{"compound": "Zr4AlAs", "space_group": "P4/mcc", "method": "PET-OMAD-S (machine-learned potential)", "shear modulus (Hill average) [GPa]": 62.97, "Young's modulus (Hill average) [GPa]": 156.5, "elastic constant C11 [GPa]": 175.4, "elastic constant C12 [GPa]": 53.07, "elastic constant C13 [GPa]": 74.75, "elastic constant C33 [GPa]": 155.0}
{"compound": "tetragonal PdNi2F6", "space_group": "P4_2/mnm, tetragonal", "system": "at a temperature of 300 K", "method": "r2SCAN+U", "cubic forces at classical thermal displacements percent of harmonic": 21, "four phonon percent of heat carrying phonons scattering": 9, "tunnelling percent of conductivity": 5}
{"compound": "monoclinic VCoTlCl6", "space_group": "C2, monoclinic", "method": "r2SCAN+U+rVV10 shifted to the HSE06 gap", "refractive index at long wavelengths": 1.89, "electronic permittivity": 3.56, "refractive index at 589 nm": 1.95, "birefringence at long wavelengths": 0.042, "birefringence at 589 nm": 0.061, "Abbe number": 17}
{"compound": "tetragonal Al5Mn2Sc", "space_group": "I4/mmm, tetragonal", "method": "PET-OMat-S (machine-learned potential)", "volume [Å³ per atom]": 15.3}
{"compound": "tetragonal Ba2SeF2", "space_group": "I4/mmm, tetragonal", "method": "r2SCAN+rVV10", "field gradient Vzz (F) [×10²¹ V/m²]": 0.92, "field gradient's asymmetry (F)": 0.00}
{"compound": "rhombohedral MoV3Ta2", "space_group": "R-3m, rhombohedral", "system": "Cr substituting for vanadium (Cr_V), 1 out of 12", "method": "PBEsol", "substitution energy [eV]": -0.01}
{"compound": "orthorhombic Pt5Mo3", "space_group": "Cmmm, orthorhombic", "method": "BEEF-vdW", "formation energy [eV per atom]": -0.18}
{"compound": "orthorhombic Ni2YLa2", "space_group": "Cmmm, orthorhombic", "method": "r2SCAN", "elastic constant (C11) [GPa]": 66.0, "elastic constant (C12) [GPa]": 49.2, "elastic constant (C13) [GPa]": 40.7, "elastic constant (C22) [GPa]": 68.6, "elastic constant (C23) [GPa]": 44.9, "elastic constant (C33) [GPa]": 77.7}
{"compound": "monoclinic VHf2Sr3O9", "space_group": "C2/m, monoclinic", "method": "r2SCAN+U", "sizes of spin moments (with spin-orbit coupling, V) [μB]": 0.77}
{"compound": "tetragonal Ag2MgF8", "space_group": "I422, tetragonal", "system": "lattice parameters set to MgCu2F8 values", "method": "r2SCAN", "reflectance at 589 nm [%]": 18.14, "refractive index at 589 nm": 2.329, "extinction coefficient at 589 nm": 0.545, "refractive index at 193 nm": 0.747, "extinction coefficient at 193 nm": 0.352}
{"compound": "monoclinic UCr2Rb2S6", "space_group": "C2/m, monoclinic", "method": "r2SCAN+rVV10", "effective density of valence states at 300 K [per cm³]": 5.5e+20, "distance to the next valence band of its spin [eV]": 0.00, "distance to the valence top of the other spin [eV]": 1.36}
{"compound": "monoclinic AuSbSe", "space_group": "Pc, monoclinic", "method": "r2SCAN+rVV10", "volume [Å³ per atom]": 26.0}
{"compound": "tetragonal AlGaAg2Se4", "space_group": "I-4, tetragonal", "system": "Mg substituting for Ga (Mg_Ga)", "method": "r2SCAN+rVV10 with HSE06 band edges", "unpaired electrons (charge 0)": 1, "unpaired electrons (charge -1)": 0.00}
{"compound": "cubic Ti3Ta5", "space_group": "Im-3m, cubic", "method": "HSE06", "theoretical band gap [eV]": 0.00}
{"compound": "hexagonal Al3RhRu2Sc3", "space_group": "P-62m, hexagonal", "method": "r2SCAN", "states at the Fermi level [per eV per atom]": 0.72}
{"compound": "tetragonal Ni3P(110)", "space_group": "I-4, tetragonal", "system": "outermost layer 2 Ni, subsurface NiP", "method": "r2SCAN", "tensile surface stress averaged over directions [N/m]": 1.9}
{"compound": "orthorhombic Ag2GeTe3", "space_group": "Cmc2_1, orthorhombic", "system": "p-type transport", "method": "r2SCAN + SOC", "remark": "The undoped crystal's own electrons and holes change the coefficient by 10 μV/K or more up to 10¹⁸ per cm³ at 300 K, up to 10¹⁹ at 600 K and up to 10²⁰ at 900 K, and the second set's often at heavier doping and lower temperature too. Those values, of which some even have their sign reversed, hang on the gap, and on giving electrons and holes the same relaxation time. r2SCAN usually makes a gap too narrow. HSE06 gives these bands a gap of 0.44 eV", "Seebeck coefficient at 600 K (doping 1e+18 per cm³) [μV/K]": -36, "Seebeck coefficient at 600 K (doping 1e+19 per cm³) [μV/K]": 155, "Seebeck coefficient at 600 K (doping 1e+20 per cm³) [μV/K]": 176, "Seebeck coefficient at 600 K (doping 1e+21 per cm³) [μV/K]": 71}
{"compound": "monoclinic WTl3F6", "space_group": "C2/m, monoclinic", "method": "r2SCAN+U", "net magnetic moment [μB per atom]": 0.30}
{"compound": "cubic Ga6Ca4O13", "space_group": "I-43m, cubic", "system": "lattice parameters set to Ca4Al6O13 values", "method": "r2SCAN", "lowest optical phonon at the zone centre (negative if imaginary) [cm⁻¹]": -69.81}
{"compound": "monoclinic ErCl3", "space_group": "C2/m, monoclinic", "system": "at a temperature of 300 K", "method": "r2SCAN+rVV10", "cubic forces at classical thermal displacements percent of harmonic": 21, "four phonon percent of heat carrying phonons scattering": 26, "tunnelling percent of conductivity": 10}
{"compound": "ilmenite-type MgSiO3", "system": "ε = +1.5% along [1-100], all other strain components zero", "method": "r2SCAN", "lowest optical phonon at the zone centre (negative if imaginary) [cm⁻¹]": 282.6, "mean electronic relative permittivity": 3.010, "long-wavelength refractive index (mean over directions)": 1.735, "lab value": "unstrained MgSiO3 (Pbca): electronic permittivity = 2.76 (along a, 60 K, polarised infrared reflectance); unstrained MgSiO3 (clinoenstatite): refractive index = 1.654 (at 589 nm, single listed index)"}
{"compound": "SrLaMgRuO6", "space_group": "P21", "method": "HSE06, on the structure from r2SCAN, of the electrons alone, at long wavelengths", "refractive index": 2.194, "birefringence": 0.013}
{"compound": "monoclinic Ga3Ir2Ba4", "space_group": "C2/m, monoclinic", "method": "r2SCAN", "bulk modulus [GPa]": 37}
{"compound": "monoclinic Sn7F16", "space_group": "C2/c, monoclinic", "method": "r2SCAN+rVV10", "energy above hull [meV/atom]": 5, "cohesive energy [eV/atom]": 4.19, "density [g/cm³]": 4.97, "formation energy with spin-orbit coupling [eV/atom]": -2.513}